Calculated properties

Within an index that was given by hand, La₃Ir₂Zn₃ in Cmcm (gap: HSE06, wavelength: 365, period: 100, width: 30, height: 150) (remark: with an index that was given by hand) is found to have a wire-grid polarisation extinction ratio for 365 nm light of 28.9 dB, an optical transmission through the wire-grid polarizer (WGP) at 365 nm of 65 %, an optical constant n of the film at a wavelength of 365 nm of 2.80 and an Im(ñ) of the film at 365 nm of 2.20.
Within r2SCAN, CaB₂TeO₆ in R3̄ is found to have a K_0 of 117 GPa.
GaAl₄P₂As₃ in I4̄m2 (+1.5% uniaxial deformation along [110]) was studied in PBEsol, where its strain energy per atom equals 1.211 meV per atom and its uniaxial normal stress (compression negative) equals 1.208 GPa.
Within DD-r²SCANH, a Ga dopant on a Nb site (Ga_Nb) in scheelite lanthanum niobate (1 of 8 replaced) (remark: doubtful: the run may have ended in a false, metastable or unconverged electronic or spin state) is found to have a calculated width of the largest electronic gap close to E_F of 4.408 eV and a calculated highest occupied to lowest unoccupied eigenvalue gap of 0.000 eV. Experimentally, undoped LaNbO4 (monoclinic fergusonite, C2/c) has a band gap of 4.35 eV (powder, UV-vis diffuse reflectance).
Within r2SCAN, amorphous Co66Fe20B14 (remark: a learned potential made the glass) is found to have a harmonic heat capacity at 100 K of 0.230 kJ/(kg K), a harmonic heat capacity at 150 K of 0.321 kJ/(kg K), a harmonic heat capacity at 200 K of 0.373 kJ/(kg K), a harmonic heat capacity at 250 K of 0.405 kJ/(kg K), a harmonic heat capacity at room temperature of 0.425 kJ/(kg K) and a harmonic heat capacity at 400 K of 0.448 kJ/(kg K).
Within r²SCAN+rVV10, a Co(101̄0) contact to monolayer PtSe₂ is found to have an energy per unit area to separate the interface into unrelaxed slabs of 1.554 J m⁻², a sheet-to-surface distance of 1.97 Å, a WF of the contact of 4.797 eV and a vacuum level with the sheet relative to that without it of 0.157 eV.
Pd₄BiAs in C2/c was studied in r2SCAN, where its Im ε_inter at ħω = 3 eV equals 13 and its Im ε_inter at ħω = 5 eV equals 7.3.
Within r2SCAN, the CaSn(BO₃)₂ (011̄2) surface in R3̄ (top layer half a plane of O, then B, O, half a plane of O and CaSn, from the bulk band edges) is found to have a surface ionization energy of 8.05 eV.
Ca2Ir3PdAs4 in P-4m2 was studied in r2SCAN, where its DOS at the Fermi level (SOC included) equals 0.38 per eV per atom.
Within r²SCAN with HSE06 band edges, a C dopant on an O site (C_O) in magnesium orthotellurate in R3̄ (18f (0.03, 0.2, 0.4)) (remark: further charges may be stable) is found to have an unpaired electron number in the q = +4 state of 0.00, an unpaired electron number in the q = +3 state of 1, an unpaired electron number in the q = +2 state of 0.00, an unpaired electron number in the q = +1 state of 1, an unpaired electron number in the q = 0 state of 2 and an unpaired electron number in the q = -1 state of 1.
NaCP in Cc was studied in r2SCAN, where its frequency of the highest optical mode at Γ in the computed cell equals 1244 cm⁻¹.
Within r²SCANh, a S dopant on a P site (S_P) (site 2 of 4) in Ga₃Al₄P₄As₃ in R3m (1 of 12 replaced) is found to have a calculated width of the largest electronic gap close to E_F of 1.420 eV and a calculated highest occupied to lowest unoccupied eigenvalue gap of 0.000 eV.
platinum disulfide in P6₃mc (calculated at 300 K) was studied in r²SCAN+rVV10, where its median mean free path of heat carriers equals 270 nm, its median group velocity of heat-carrying phonons equals 3.0 km/s and its median heat-carrier lifetime equals 63 ps.
Within r2SCAN, TiFeRhIn in F4̄3m is found to have a formation energy from the elements of -0.38 eV per atom.
Within r²SCAN+D3(BJ)-ATM, silver tetraiodomercurate in P4̄2m is found to have a minimum optical phonon frequency ω_min at the Γ point (imaginary modes negative) of 21.59 cm⁻¹, a relative permittivity ε_r (electronic contribution, averaged over directions) of 5.111 and a n_avg (long-wavelength limit, mean over directions) of 2.261.
Within r²SCAN+U, the (10-1) surface of BaMn2O(PO4)2 in C2 (ending in O over O and O, from the bulk band edges) is found to have a surface ionization energy of 7.40 eV.